Calculated properties

Q: What does DFT (PBEsol) give for Ag2AlGaS4 (space group I-4)?
A: The mean atomic volume is 21 Å3/atom.

Task: estimate the r2SCAN+U result for SrLaMnTiO6 (space group P1).
Answer: mean atomic volume 12 Å3/atom

Q: What does r2SCAN meta-GGA give for BaCa₂Au₆ (space group Immm)?
A: The mean atomic volume is 25 Å3/atom.

When C5H13Cl3N2Zn (P21) is measured, the volume is 11.21 Å³/atom (293 K, diffraction).
Task: estimate the r2SCAN+rVV10 result for C₅H₁₃Cl₃N₂Zn (space group P2₁).
Answer: mean atomic volume 11 Å3/atom

Q: What does SevenNet-l3i5 (machine-learned potential) give for manganese dihydride (MnH₂) (space group I4/mmm) (at a pressure of 10 GPa) (remark: not the ground state)?
A: The mean atomic volume is 6 Å3/atom.

Q: What does DFT (PBEsol) give for HgSb₂ (space group P-3m1)?
A: The mean atomic volume is 28 Å3/atom.

Q: What does r2SCAN meta-GGA give for HfPd7Sb2 (space group I4/mmm)?
A: The mean atomic volume is 18 Å3/atom.

Q: What does DFT (PBEsol) give for BaLaZn4 (space group P6/mmm)?
A: The mean atomic volume is 24 Å3/atom.